Simulation summary

| formula | symmetry | case | method | remark | result | observed |
|---|---|---|---|---|---|---|
| PuOsB4 | Cmmm | - | r2SCAN meta-GGA | - | 11 component of the elastic stiffness tensor in Voigt notation 540 GPa; 12 component of the elastic stiffness tensor in Voigt notation 95.5 GPa; 13 component of the elastic stiffness tensor in Voigt notation 122 GPa; 22 component of the elastic stiffness tensor in Voigt notation 525 GPa; 23 component of the elastic stiffness tensor in Voigt notation 128 GPa; 33 component of the elastic stiffness tensor in Voigt notation 447 GPa | - |
| orthorhombic BaCl2(001)/tetragonal BaTiO3(100) interface | - | - | r2SCAN+rVV10 | - | separation work 0.810 J/m^2; shortest nearest-neighbor distance across the interface 2.44 Å; potential step due to the interface dipole -0.424 eV | - |
| C5H6N4O | P2_1/c | - | r2SCAN+rVV10 | - | average volume per atom 8.8 Å³/atom | volume = 9.28 Å³/atom (100 K, diffraction) |
| rubidium copper cobalt fluoride Rb3Cu2CoF9 | C2 | - | r2SCAN+U | - | formation energy per atom -2.48 eV per atom | - |
| intermetallic TiTaRhIr | I-4m2 | - | r2SCAN meta-GGA | - | Bader volume averaged over Ti sites 9.3 Å³; Bader volume averaged over Ta sites 13.4 Å³; Bader volume averaged over Rh sites 17.6 Å³; Bader volume averaged over Ir sites 21.0 Å³ | - |
| AgIn8Ga7Al16O48 | P1 | - | HSE06 hybrid DFT | - | average volume per atom 11.7 Å³/atom | - |
| Fe6Ga2B | Fm-3m | (111) surface | r2SCAN meta-GGA | - | surface energy γ 1.80 J/m^2 | - |
| V4Fe | C2/m | - | r2SCAN meta-GGA | - | Curie-Weiss temperature θCW -341 K | - |
| barium chromium oxide Ba2CrO4 | P2_1/c | - | r2SCAN+U | - | average chromium spin moment with its induced spin polarisation included 2 μB | - |
| CeIrGeH | P-6m2 | - | r2SCAN meta-GGA | - | average volume per atom 15.6 Å³/atom | - |
| barium indium oxide Ba3In2O6 | I4/mmm | Ba–In antisite pair, charge: 0 | r2SCAN meta-GGA | - | formation energy of a close antisite pair 2.47 eV | - |
| melilite-type Ba2ZnGe2OS6 | - | p-type conduction | r2SCAN + SOC | - | max. power factor/τ (T = 300 K) 13 ×10¹⁰ W/(m K² s) | - |
| Zr3V2Ga6 | Pmmn | - | r2SCAN meta-GGA | - | bare plasma frequency ωpl 2.43 eV; rms band velocity at the Fermi level 3.16 ×10⁵ m/s; figure of merit ρ0λ 28.0 ×10⁻¹⁶ Ω m²; smallest intraband plasma frequency 1.58 eV; max. plasma freq. 3.21 eV; resistivity × MFP along the best axis 17.0 ×10⁻¹⁶ Ω m² | - |
| LaBS3 | Pna2_1 | T/K = 600 | r2SCAN meta-GGA | - | grain-interior phonon thermal conductivity parallel to a at 100 nm grain size 0.56 W/(m K); grain-interior phonon thermal conductivity parallel to b at 100 nm grain size 0.78 W/(m K); lattice thermal conductivity along the c axis within a single 100 nm grain 0.98 W/(m K) | - |
| lanthanum yttrium aluminum carbide La3Y3Al2C2 | Fmmm | - | DFT (PBEsol) | - | formation energy per atom -0.28 eV per atom | - |
| intermetallic W3Cr2 | P4/mmm | - | SCAN | - | near-Fermi-level density of states (DOS, window half-width ≈ 0.2 eV) 0.448 states/eV per atom | - |
| intermetallic Sr2Ag5In5 | Pmmm | - | r2SCAN meta-GGA | - | computed VBM–CBM gap 0.00 eV | - |
| a-Ge0.32Sb0.27Te0.41 | - | - | r2SCAN+rVV10 | a learned potential made the glass | harmonic cV at 500 K 0.227 J/(g K); harmonic cV at 600 K 0.228 J/(g K) | - |
| Ge(SeO3)2 | P21/c | Ga on Ge's site | r2SCAN with HSE06 band edges | - | unpaired-electron count n_unp at a net charge of +2 1; unpaired-electron count n_unp at a net charge of +1 0.00; unpaired-electron count n_unp at a net charge of 0 1; unpaired-electron count n_unp at a net charge of -1 0.00 | - |
| intermetallic Rh8Ag | I4/mmm | lattice fixed to that of Pt8Ag | HSE12s | - | near-Fermi-level density of states (DOS, window half-width ≈ 0.2 eV) 0.925 states/eV per atom | - |
| zirconium tantalum carbide ZrTa2C3 | P-3m1 | - | r2SCAN meta-GGA | - | bulk modulus B0 302 GPa | - |
| monoclinic HfO2 | P2_1/c | nearest-neighbor S_{O}–V_{O} pair | HSE06 hybrid DFT | S_O–v_O(+8) is lower with its parts further apart; S_O–v_O(+8) has rearranged away from the named sites; S_O–v_O(+8) may not be converged; the host may rearrange around S_O–v_O(+8); a level of S_O–v_O may be missing; shallow levels aren't counted | highest stable charge state 8 e | - |
| yttrium iridium zinc carbide Y2IrZnC | P4/mmm | - | r2SCAN meta-GGA | - | C 2p PDOS per atom integrated over occupied states 3.3; barycentre of the filled part of the C 2p band referenced to the Fermi energy -4.43 eV | - |
| GaAl2NP2 | Imm2 | - | PBEsol+D3(BJ) | - | formation energy per atom -0.60 eV per atom | - |
| indium gallium zinc oxide InGaZnO4 | P2/m | nearest-neighbor O_{i}–O_{i} pair, ordered mixed crystal | HSE06 hybrid DFT | O_i–O_i(-4) may not be converged; at or just beyond a band edge in HSE06 | charge-state transition level (-2/-4) referenced to the VBM 3.00 eV | - |
| NaCuBeSnS4 | I-4 | Ni_{Cu} center | the study of a defect (r2SCAN, along one configuration coordinate) | - | defect luminescence FWHM at 300 K 0.27 eV; defect electron-phonon coupling strength (Huang-Rhys S) 6.7 | - |
| H12B3P2N | Amm2 | - | r2SCAN+rVV10 | - | formation energy per atom -0.24 eV per atom | - |
| intermetallic In3Al | P4/mmm | - | r2SCAN meta-GGA | - | In 5s PDOS per atom integrated over occupied states 1.3; barycentre of the filled part of the In 5s band referenced to the Fermi energy -4.63 eV; In 5p PDOS per atom integrated over occupied states 1.8; barycentre of the filled part of the In 5p band referenced to the Fermi energy -3.81 eV; Al 3p PDOS per atom integrated over occupied states 1.8; barycentre of the filled part of the Al 3p band referenced to the Fermi energy -4.05 eV | - |
| intermetallic La3Y7 | C2/m | - | r2SCAN meta-GGA | - | average volume per atom 34.6 Å³/atom | - |
| silver zinc fluoride Ag2ZnF8 | P4/mcc | - | r2SCAN shifted to the HSE06 gap | - | threshold energy for direct absorption of 1 per micrometer 3.46 eV; computed blueshift of the absorption onset from the bandgap 0.41 eV; threshold energy for direct absorption of 10 per micrometer 3.87 eV; linear absorption coefficient (direct transitions, 589 nm) 0.00 per μm; maximum theoretical PV efficiency for a 0.5-micrometer-thick absorber (direct absorption only) 1.5 % | - |
| Ni2In-type CaF2 | P6_3/mmc | - | r2SCAN meta-GGA | - | average Bader charge of Ca 1.69 e; average Bader charge of F -0.85 e | - |
| iron oxide Fe5O8 | C2/m | T/K = 300 | r2SCAN+U | - | grain-interior phonon thermal conductivity parallel to a at 100 nm grain size 3.3 W/(m K); grain-interior phonon thermal conductivity parallel to b at 100 nm grain size 5.0 W/(m K); lattice thermal conductivity along the c axis within a single 100 nm grain 5.4 W/(m K) | - |